PBEsol+DMFT gives ordered La2Ni2GeAs0.5P0.5 (Imm2, #44) (uniaxial strain ε = +0.8% along [010]) an electronic heat capacity coefficient γ of 8.532 mJ/(mol K²).
DFT-r2SCAN gives MoGa3 (C2/m, #12) an energy above hull of 38 meV/atom, a cohesive energy of 3.68 eV/atom, a states at Fermi level of 0.03 per eV per atom, an unenhanced Sommerfeld coefficient of 0.28 mJ/(mol K²) and a density of 8.37 g/cm³.
DFT-r2SCAN predicts that rhombohedral Ir3Te8 has a lowest optical phonon at the zone centre (negative if imaginary) of 56.64 cm⁻¹, a mean linear thermal expansion coefficient at 300 K of 8.281 10⁻⁶/K, a mean Grüneisen parameter at 300 K of 1.149, a heat capacity at constant pressure at 300 K of 269.7 J/(mol K) and an entropy at 298.15 K of 434.5 J/(mol K).
DFT-r2SCAN predicts that La6C2NSe3 (C2/m, #12) has an energy above hull of 28 meV/atom, a cohesive energy of 5.73 eV/atom, a states at Fermi level of 0.23 per eV per atom, an unenhanced Sommerfeld coefficient of 6.5 mJ/(mol K²) and a density of 6.33 g/cm³.
DFT-r2SCAN predicts that ScCoP (P-62m, #189) has an energy above hull of 11 meV/atom, a cohesive energy of 5.19 eV/atom, a states at Fermi level of 0.16 per eV per atom, an unenhanced Sommerfeld coefficient of 1.14 mJ/(mol K²) and a density of 5.42 g/cm³.
PBEsol+DMFT gives ordered CoPt4Zn0.5Cd0.5 (I4/mmm, #139) an electronic heat capacity coefficient γ of 93.54 mJ/(mol K²).
DFT-r2SCAN predicts that Sc7Ru3 (C2/m, #12) has an energy above hull of 99 meV/atom, a cohesive energy of 5.07 eV/atom, a states at Fermi level of 0.80 per eV per atom, an unenhanced Sommerfeld coefficient of 18.8 mJ/(mol K²) and a density of 5.32 g/cm³.
DFT-r2SCAN gives LuPb2 (I4/mmm, #139) an energy above hull of 164 meV/atom, a cohesive energy of 3.51 eV/atom, a states at Fermi level of 0.86 per eV per atom, an unenhanced Sommerfeld coefficient of 6.12 mJ/(mol K²), a density of 11.68 g/cm³ and a formation energy with spin-orbit coupling of -0.202 eV/atom.
DFT-r2SCAN predicts that Fr4Ag3F10 (I4/mmm, #139) has an energy above hull of 17 meV/atom, a states at Fermi level of 0.22 per eV per atom, an unenhanced Sommerfeld coefficient of 8.7 mJ/(mol K²), a density of 7.06 g/cm³ and a formation energy with spin-orbit coupling of -2.125 eV/atom.
DFT-r2SCAN predicts that L12 Pt3Ga has an energy above hull of 21 meV/atom, a cohesive energy of 5.43 eV/atom, a states at Fermi level of 0.68 per eV per atom, an unenhanced Sommerfeld coefficient of 6.44 mJ/(mol K²), a density of 18.23 g/cm³ and a formation energy with spin-orbit coupling of -0.434 eV/atom. Measurements on it find a formation enthalpy of -165 kJ/mol, or -0.428 eV/atom (powder, direct synthesis calorimetry at 1373 K).
r2SCAN+U predicts that Ba5V5O14 (P1) has an energy above hull of 29 meV/atom, a states at Fermi level of 0.04 per eV per atom, an unenhanced Sommerfeld coefficient of 2.4 mJ/(mol K²) and a density of 5.71 g/cm³.
r2SCAN, harmonic, at constant volume predicts that LaInO (P4/nmm, #129) has a harmonic heat capacity at 298 K by r2SCAN of 68.7 J/(mol K).